Simulation summary

compound & space group & system & method & remark & result & experiment \\
\hline
L12 FePt3 & Pm-3m & +0.8% biaxial strain in the (001) plane & PBEsol+DMFT & not the ground state & calculated energy band gap 0.0 eV & - \\
β-Li3PO4 & Pmn21 & - & HSE & - & formation energy from the elements -2.5 eV atom⁻¹ & formation enthalpy -2096 kJ/mol (powder, 298.15 K, evaluated thermochemical data) \\
Ti2NiPtGe2 & P-4m2 & - & MS0 & - & volume 16 Å³/atom & - \\
orthorhombic RbZnAuTe$_{2}$ & Cmme, #67 & - & HSE & - & volume 34 Å³/atom & - \\